Crystal  Symmetry  Case  Functional  Volume per atom [Å³/atom]  expt.
lanthanum aluminum hydride LaAlH6  R-3m, #166  -  DFT (r2SCAN)  9.7  -
orthorhombic perovskite CaCrO3  -  -  DFT (r2SCAN)  10.4  -
magnesium mercury sulfide MgHgS2  Cm, #8  biaxial ε_∥ = -1%, (001) plane  DFT (r2SCAN)  24.1  -
Ba3DyRuIrO9  P6_3mc, #186  -  DFT (r2SCAN)  14.5  -
RbAsSeO6  P312  -  DFT (r2SCAN)  14.4  -
strontium magnesium rhodium germanide SrMgRh2Ge2  P-3m1, #164  -  DFT (r2SCAN)  19.5  -
Sr-Ru-Ga compound Sr2RuGa2  C2/m, #12  -  DFT (r2SCAN)  25.8  -
ThOI2  Cm, #8  -  r²SCAN+D3(BJ)  28.9  -
chromium uranium technetium oxide Cr2UTcO8  Cmmm, #65  -  r²SCAN+U  11.2  -
rubidium silicide RbSi2  P-3m1, #164  -  rev-vdW-DF2  26.8  -
tungsten silicide W3Si4  I4/mmm, #139  -  DFT (r2SCAN)  13.7  -
Al-Ta-W compound AlTa2W5  Pm, #6  -  hybrid DFT (HSE06)  16.2  -
boron triiodide (BI3)  P6_3/m, #176  pressurized to 4 GPa  PET-OMat-S+D3(BJ) (machine-learned potential)  29.7  BI3 (P63/m) at ambient pressure: volume = 38.96 Å³/atom (diffraction)
Si2SnGe  Cc, #9  uniaxially strained by +1% along [001]  DFT (LDA)  23.1  -
Co-Ni-Cu-Sn compound CoNi3Cu2Sn2  Fmmm, #69  pressurized to 1.5 GPa  SevenNet-0 (machine-learned potential)  13.2  -
Ag-Cu-In compound AgCuIn2  I4/mmm, #139  -  DFT-PBEsol  18.3  -
copper manganese titanium oxide Cu2MnTi2O8  Pmn2_1, #31  -  r²SCAN+U  10.6  -
KLi2BiS4  I-42m  -  DFT-PBEsol  24.0  -
cesium thiocyanate (CsSCN)  Pnma, #62  -  DFT-PBEsol  25.6  volume = 26.31 Å³/atom (diffraction)
rock-salt CsF  Fm-3m  -  PET-OMat (a learned potential that was trained on PBE), at its own relaxed structure and not DFT's  28.6  volume = 27.11 Å³/atom (diffraction)
cesium palladium fluoride Cs2PdF6  Fm-3m, #225  -  DFT (r2SCAN)  20.1  volume = 20.25 Å³/atom (diffraction)
LaPtPd2Ga2  Cmmm  -2.4% biaxial strain in the (010) plane  PET-OMat-S (machine-learned potential)  18.2  -
CdZn2S2Se  P3m1, #156  -  DFT (r2SCAN)  22.5  -
Y1.75Gd0.25Ti2O7  Fd-3m, #227  disordered solid solution  DFT (r2SCAN)  11.7  -